When Ba2V2O7 (space group C2/m) is calculated with HSE06, the theoretical minimum direct energy gap is 5.00 eV and the theoretical Eg (with SOC) is 4.88 eV. In the lab, Ba2V2O7 (P-1) shows a band gap of 3.09 eV (powder, UV-visible absorption edge).
When orthorhombic LaP6Si2(001) (space group Cmc2_1) is calculated with r²SCAN (remark: may be polar), the surface formation energy is 0.8 J/m^2.